Computed values

With PBEsol+DMFT, we obtain for the Pd-Au-In compound PdAu2In (F-43m, cubic) an electronic specific-heat coefficient γ of 2.964 mJ/(mol K²).
Calculations on EuAl2S4 (europium thioaluminate) (Cccm, orthorhombic) with r²SCAN yield a vibrational contribution to the entropy at 50 K of 21.0 J/(mol K), a vibrational contribution to the entropy at 100 K of 62.3 J/(mol K), a vibrational contribution to the entropy at 200 K of 136.5 J/(mol K), a vibrational contribution to the entropy at 298 K of 193.2 J/(mol K), a vibrational contribution to the entropy at 600 K of 305.9 J/(mol K) and a vibrational contribution to the entropy at 1000 K of 392.7 J/(mol K).
With r²SCAN, we obtain for monoclinic NiP2 (C2/c) a lowest zone-centre optic mode frequency (negative when imaginary) of 121.1 cm⁻¹, an average linear thermal expansion coefficient at 300 K of 3.956 ×10⁻⁶ K⁻¹, an overall Grueneisen parameter (T = 300 K) of 0.521, a C_p at 300 K of 61.80 J/(mol K) and an absolute entropy at 298.15 K of 61.71 J/(mol K). Measurements on NiP2 (C2/c) find a standard entropy of 73.3 J/(mol K) (298 K). Measurements on NiP2 (cubic pyrite type, Pa-3) find a heat capacity of 66.96 J/(mol K) (ceramic, 303.64 K, calorimetry with 4He cooling).
Calculations on the Ag-In compound Ag11In9 (P2/m, monoclinic) with r²SCAN yield an energy above the convex hull of 8 meV/atom, an E_coh per atom of 2.71 eV per atom, a N(E_F) of 0.26 per eV per atom, a γ_bare of 12.2 mJ/(mol K²) and a ρ_calc of 8.89 g/cc.
Calculations on VO2 (vanadium dioxide) (I4/m, tetragonal) with PBEsol+DMFT yield an electronic specific-heat coefficient γ of 37.74 mJ/(mol K²).
Calculations on the yttrium iron boride Y2FeB (R3m, rhombohedral) with r²SCAN+rVV10 yield an energy above the convex hull of 126 meV/atom, an E_coh per atom of 5.11 eV per atom, a N(E_F) of 0.59 per eV per atom, a γ_bare of 5.52 mJ/(mol K²) and a ρ_calc of 5.00 g/cc.
With r²SCAN+DMFT at 600 K with a fixed double counting, we obtain for the hafnium manganese hydride HfMn2H2 (I-4, tetragonal) (double counting: fixed, bands: r2scan, kelvin: 600) a minimum of the magnetic-ion character at the VBM and at the CBM (DMFT, 0 if gapless or if the gap is set by a wide band) of 0.00 % and an electronic heat capacity coefficient by DMFT of 52.0 mJ/(mol K²).
Calculations on HgCdF2 (R-3m) with r²SCAN+rVV10 yield an energy above the convex hull of 190 meV/atom, an E_coh per atom of 2.67 eV per atom, a N(E_F) of 0.09 per eV per atom, a γ_bare of 0.80 mJ/(mol K²), a ρ_calc of 6.94 g/cc and a heat of formation with spin-orbit effects included of -1.686 eV per atom.
With r²SCAN, we obtain for the Sc-Pd-Al compound ScPd6Al (P4/mmm, tetragonal) an energy above the convex hull of 21 meV/atom, an E_coh per atom of 4.77 eV per atom, a N(E_F) of 0.71 per eV per atom, a γ_bare of 13.36 mJ/(mol K²) and a ρ_calc of 9.77 g/cc.
Calculations on the rubidium nickel hydride Rb3NiH6 (Fm-3m, cubic) with PBEsol+DMFT yield an electronic specific-heat coefficient γ of 8.70 mJ/(mol K²).
Calculations on Er2O2Se (erbium oxyselenide) (P-3m1, trigonal) with r²SCAN yield a vibrational contribution to the entropy at 50 K of 11.0 J/(mol K), a vibrational contribution to the entropy at 100 K of 40.0 J/(mol K), a vibrational contribution to the entropy at 200 K of 93.0 J/(mol K), a vibrational contribution to the entropy at 298 K of 133.0 J/(mol K), a vibrational contribution to the entropy at 600 K of 213.0 J/(mol K) and a vibrational contribution to the entropy at 1000 K of 275.0 J/(mol K).
With r²SCAN, we obtain for Cu-substituted Pd3Ga7 (1 of 6 Pd sites) an excess volume relative to the pure elements of -6.04 %, a formation energy (E_form) of -0.362 eV/atom and a ΔE vs. competing phases of 0.0016 eV/atom.